r²SCAN predicts that orthorhombic ordered Ba0.5Sr0.5PdAl2 (Amm2, no. 38) has a volume of 23.6 Å³/atom. r²SCAN gives orthorhombic BaSc4S6 (Cmcm, no. 63) a volume of 20.9 Å³/atom. r²SCAN predicts that tetragonal Ba5Si (P4/mmm, no. 123) has a volume of 53.4 Å³/atom. LDA gives tetragonal CsAuS2 (P4/mbm, no. 127) a volume of 26.7 Å³/atom. PBEsol predicts that L11 PtAg (R-3m, no. 166) has a volume of 15.6 Å³/atom. r²SCAN+rVV10 predicts that LiYTeS (P3m1) has a volume of 26.1 Å³/atom. Measurements on unstrained CrB4 (Immm) find a volume of 7.48 Å³/atom (293 K, diffraction). PBEsol gives CrB4 (Immm) (-0.8% uniaxial strain along [100]) a volume of 7.2 Å³/atom. CHGNet 0.3.0+D3(BJ) (machine-learned potential) gives TeF6 (Im-3m) (at 8 GPa) a volume of 13.9 Å³/atom. r²SCAN+rVV10 gives CaHfS3 (Pnma) a volume of 21.6 Å³/atom. r²SCAN predicts that Sc4Ru3Au (P4/mmm) has a volume of 16.9 Å³/atom. HSE06 gives monoclinic Ga4Al2N4SbP (Cm, no. 8) (-1.5% biaxial strain in the (100) plane) a volume of 14.2 Å³/atom. Experiment gives TaNi3 (I4/mmm) a volume of 12.26 Å³/atom (diffraction). r²SCAN gives D022 TaNi3 (I4/mmm, no. 139) a volume of 12.0 Å³/atom. r²SCAN predicts that trigonal Hf2Rh3Zn (P-3m1, no. 164) has a volume of 15.9 Å³/atom. SevenNet-l3i5 (machine-learned potential) gives Sn7C (Pmm2) a volume of 30.0 Å³/atom. HSE06 predicts that Zr4Al5B3 (P-6m2) has a volume of 15.1 Å³/atom. When Ba2NiMoO6 (Fm-3m) is measured, the volume is 13.03 Å³/atom (diffraction). r²SCAN gives double perovskite Ba2NiMoO6 a volume of 13.1 Å³/atom. HSE12s+SOC gives double perovskite NaLa2TaO6 (-2.4% biaxial strain in the (010) plane) a volume of 13.4 Å³/atom. MS0 predicts that hexagonal TaMoInC (P-6m2, no. 187) has a volume of 15.0 Å³/atom. r²SCAN+rVV10 predicts that rhombohedral RbPd2Se3 (R-3m, no. 166) has a volume of 25.9 Å³/atom. r²SCAN gives orthorhombic ordered In0.5Ga0.5BSb2 (Amm2, no. 38) a volume of 24.6 Å³/atom. r²SCAN predicts that monoclinic Th6BS5 (C2/m, no. 12) has a volume of 23.4 Å³/atom. r²SCAN gives orthorhombic Sc2Ni2Cu (Immm, no. 71) a volume of 15.2 Å³/atom. MEAM (force field) predicts that hexagonal MnFe (P-6m2, no. 187) has a volume of 12.0 Å³/atom. PBEsol predicts that Cd5SeTe4 (R3m) has a volume of 32.9 Å³/atom.